Crystal	Space group	System	Theory	Remark	Result	experimental value
MnCuSb	F-43m	-	r²SCAN	-	S$_{vib}$(50 K) 12.6 J/(mol K); S$_{vib}$(100 K) 41.1 J/(mol K); S$_{vib}$(200 K) 84.0 J/(mol K); S$_{vib}$(298 K) 112.2 J/(mol K); S$_{vib}$(600 K) 163.5 J/(mol K); S$_{vib}$(1000 K) 201.3 J/(mol K)	-
Ir$_{2}$Pt$_{6}$Si$_{3}$B	Cm, No. 8	element: B	a learned potential, harmonic, at constant volume, on a structure that the potential relaxed and DFT didn't	-	harmonic phonon heat capacity at 298 K calculated with a machine-learned potential 265 J/(mol K)	-
TiNb$_{2}$Ge	Cmcm, No. 63	-	PBEsol+DMFT	-	Sommerfeld constant 8.192 mJ/(mol K²)	-
ScHfAs$_{2}$	P4/mmm, No. 123	-	r2SCAN, harmonic, at constant volume	-	harmonic heat capacity C$_{V}$ at 298 K (r2SCAN) 93.6 J/(mol K)	-
WVSi$_{4}$	P4/nmm, No. 129	-	PBEsol+DMFT	-	Sommerfeld constant 4.554 mJ/(mol K²)	-
Y6Co4NiPd	I4/mmm	-	PBEsol+DMFT	-	Sommerfeld constant 54.89 mJ/(mol K²)	-
LaPtGe	P-6m2, No. 187	-	r²SCAN	-	E above hull 27 meV per atom; atomisation energy per atom 5.68 eV per atom; DOS at E$_{F}$ 0.69 per eV per atom; unrenormalized Sommerfeld coefficient γ$_{0}$ 4.89 mJ/(mol K²); calculated density 9.80 g/cm³; heat of formation with spin-orbit effects included -1.168 eV per atom	LaPtGe (I41md): Sommerfeld coefficient 7.11 mJ/(mol K²) (from 3.2 to 7.7 K, by heat capacity, on a polycrystal)
Cu2TeBr	P4mm	-	r2SCAN+rVV10	-	E above hull 19 meV per atom; atomisation energy per atom 3.26 eV per atom; DOS at E$_{F}$ 0.28 per eV per atom; unrenormalized Sommerfeld coefficient γ$_{0}$ 2.64 mJ/(mol K²); calculated density 6.07 g/cm³; heat of formation with spin-orbit effects included -0.198 eV per atom	-
PdCu2Au2	Cmc21	-	r²SCAN	-	E above hull 64 meV per atom; atomisation energy per atom 3.80 eV per atom; DOS at E$_{F}$ 0.32 per eV per atom; unrenormalized Sommerfeld coefficient γ$_{0}$ 3.80 mJ/(mol K²); calculated density 14.03 g/cm³; heat of formation with spin-orbit effects included -0.060 eV per atom	-
CaAu3Sn2	C2/m	-	r²SCAN	-	E above hull 24 meV per atom; atomisation energy per atom 3.59 eV per atom; DOS at E$_{F}$ 0.31 per eV per atom; unrenormalized Sommerfeld coefficient γ$_{0}$ 4.38 mJ/(mol K²); calculated density 10.87 g/cm³; heat of formation with spin-orbit effects included -0.445 eV per atom	-
Hf2Fe7	C2/m	-	PBEsol+DMFT	-	Sommerfeld constant 130.14 mJ/(mol K²)	-
Ti$_{6}$RhAs$_{2}$	P-62m, No. 189	-	r²SCAN	-	E above hull 62 meV per atom; atomisation energy per atom 5.15 eV per atom; DOS at E$_{F}$ 0.78 per eV per atom; unrenormalized Sommerfeld coefficient γ$_{0}$ 16.47 mJ/(mol K²); calculated density 6.21 g/cm³	-
Nb$_{3}$Fe$_{4}$B$_{7}$	Cmcm, No. 63	-	r²SCAN	-	E above hull 28 meV per atom; atomisation energy per atom 6.34 eV per atom; DOS at E$_{F}$ 0.31 per eV per atom; unrenormalized Sommerfeld coefficient γ$_{0}$ 10.2 mJ/(mol K²); calculated density 7.28 g/cm³	-
Au2PtCoLa6	#14	-	r²SCAN	-	E above hull 62 meV per atom; atomisation energy per atom 4.68 eV per atom; DOS at E$_{F}$ 1.05 per eV per atom; unrenormalized Sommerfeld coefficient γ$_{0}$ 24.7 mJ/(mol K²); calculated density 8.10 g/cm³; heat of formation with spin-orbit effects included -0.605 eV per atom	-
TaNi$_{2}$In	Fm-3m, No. 225	-	PET-OMAD-S (machine-learned potential)	-	minimum optical phonon frequency ω$_{min}$ at the Γ point (imaginary modes negative) 137.5 cm^-1; average linear CTE at 300 K 12.81 ppm/K; overall Grueneisen parameter (T = 300 K) 2.539; C$_{P}$(T = 300 K) 98.60 J/(mol K); standard entropy at 298.15 K 152.16 J/(mol K)	-
CrMnGa	I4mm	-	r²SCAN	-	E above hull 45 meV per atom; atomisation energy per atom 3.30 eV per atom; DOS at E$_{F}$ 0.55 per eV per atom; unrenormalized Sommerfeld coefficient γ$_{0}$ 3.87 mJ/(mol K²); calculated density 6.85 g/cm³	-
chalcopyrite BeSnP$_{2}$	-	-	r²SCAN	-	C$_{V}$ at 50 K 15.2 J/(mol K); C$_{V}$ at 100 K 36.0 J/(mol K); C$_{V}$ at 200 K 66.8 J/(mol K); C$_{V}$ at 298 K 81.2 J/(mol K); C$_{V}$ at 600 K 94.4 J/(mol K); C$_{V}$ at 1000 K 97.6 J/(mol K)	-
CaAg$_{2}$ZnF$_{8}$	P-1, No. 2	-	r²SCAN	-	C$_{V}$ at 50 K 68 J/(mol K); C$_{V}$ at 100 K 149 J/(mol K); C$_{V}$ at 200 K 233 J/(mol K); C$_{V}$ at 298 K 264 J/(mol K); C$_{V}$ at 600 K 289 J/(mol K); C$_{V}$ at 1000 K 295 J/(mol K)	-
orthorhombic tungsten dioxide (WO2)	-	-	r2SCAN+U, quasi-harmonic to first order, at constant pressure, with the electrons' part, if any	-	heat capacity at constant pressure at 300 K (r2SCAN+U) 54.0 J/(mol K)	WO2 (P21/c): heat capacity 56.1 J/(mol K) (298 K)
YScAg$_{6}$	C2/m, No. 12	-	r²SCAN	-	E above hull 57 meV per atom; atomisation energy per atom 3.36 eV per atom; DOS at E$_{F}$ 0.47 per eV per atom; unrenormalized Sommerfeld coefficient γ$_{0}$ 8.80 mJ/(mol K²); calculated density 8.48 g/cm³	-
Sr3In2Ga4	C2/m	-	r²SCAN	-	E above hull 51 meV per atom; atomisation energy per atom 2.95 eV per atom; DOS at E$_{F}$ 0.42 per eV per atom; unrenormalized Sommerfeld coefficient γ$_{0}$ 8.91 mJ/(mol K²); calculated density 5.07 g/cm³	-
Ba$_{3}$Au$_{8}$Ga$_{3}$	C2/m, No. 12	-	r²SCAN	-	E above hull 62 meV per atom; atomisation energy per atom 3.59 eV per atom; DOS at E$_{F}$ 0.49 per eV per atom; unrenormalized Sommerfeld coefficient γ$_{0}$ 16.2 mJ/(mol K²); calculated density 11.04 g/cm³; heat of formation with spin-orbit effects included -0.593 eV per atom	-
Zn(NO$_{3}$)$_{2}$·2H$_{2}$O	P2$_{1}$/c, No. 14	-	r2SCAN+rVV10	-	C$_{V}$ at 50 K 44 J/(mol K); C$_{V}$ at 100 K 104 J/(mol K); C$_{V}$ at 200 K 166 J/(mol K); C$_{V}$ at 298 K 207 J/(mol K); C$_{V}$ at 600 K 279 J/(mol K); C$_{V}$ at 1000 K 318 J/(mol K)	-
non-crystalline SiNH (atomic ratio Si:N:H = 42.1:50.2:7.7, ρ = 2.9 g/cm³)	-	-	r2SCAN+rVV10	a learned potential made the glass	phonon contribution to the entropy at 300 K 1.185 k_B per atom; zero-point energy 119 meV per atom	-
Hg-1212 (Hg1212) (Ba2CaCu2HgO6)	-	-	r²SCAN	-	S$_{vib}$(50 K) 36 J/(mol K); S$_{vib}$(100 K) 106 J/(mol K); S$_{vib}$(200 K) 232 J/(mol K); S$_{vib}$(298 K) 328 J/(mol K); S$_{vib}$(600 K) 520 J/(mol K); S$_{vib}$(1000 K) 668 J/(mol K)	-
Sb-substituted CuAl (2 of 10 Al sites)	-	-	r²SCAN	it fails the test of stability	relative formation volume ΔV$_{f}$/V$_{elements}$ -3.27 %; enthalpy of formation -0.0962 eV/atom; E(compound) − E(competing phases) 0.1442 eV/atom	-
TlOsO$_{4}$	I4$_{1}$/a, No. 88	-	r²SCAN	-	E above hull 30 meV per atom; atomisation energy per atom 4.62 eV per atom; DOS at E$_{F}$ 0.07 per eV per atom; unrenormalized Sommerfeld coefficient γ$_{0}$ 1.02 mJ/(mol K²); calculated density 7.03 g/cm³; heat of formation with spin-orbit effects included -0.990 eV per atom	-
SrNiP	P-6m2, No. 187	in the unit cell of SrPtP	PBEsol+DMFT	-	Sommerfeld constant 9.030 mJ/(mol K²)	-
Na$_{2}$Zn$_{2}$O$_{3}$	P4$_{3}$2$_{1}$2, No. 96	-	r²SCAN	-	C$_{V}$ at 50 K 27.3 J/(mol K); C$_{V}$ at 100 K 73.5 J/(mol K); C$_{V}$ at 200 K 126.0 J/(mol K); C$_{V}$ at 298 K 147.7 J/(mol K); C$_{V}$ at 600 K 166.6 J/(mol K); C$_{V}$ at 1000 K 171.5 J/(mol K)	-
La$_{3}$PSe$_{2}$	C2/m, No. 12	-	r2SCAN+rVV10	-	E above hull 0.0 meV per atom; atomisation energy per atom 5.79 eV per atom; DOS at E$_{F}$ 0.42 per eV per atom; unrenormalized Sommerfeld coefficient γ$_{0}$ 5.94 mJ/(mol K²); calculated density 6.00 g/cm³	-
Ti$_{2}$S	P6$_{3}$/mmc, No. 194	in the unit cell of Zr$_{2}$S	PBEsol+DMFT	-	Sommerfeld constant 7.380 mJ/(mol K²)	-
MgPt$_{2}$Zn$_{3}$Si$_{2}$	P3m1, No. 156	-	r²SCAN	-	E above hull 62 meV per atom; atomisation energy per atom 3.81 eV per atom; DOS at E$_{F}$ 0.23 per eV per atom; unrenormalized Sommerfeld coefficient γ$_{0}$ 4.24 mJ/(mol K²); calculated density 8.99 g/cm³; heat of formation with spin-orbit effects included -0.448 eV per atom	-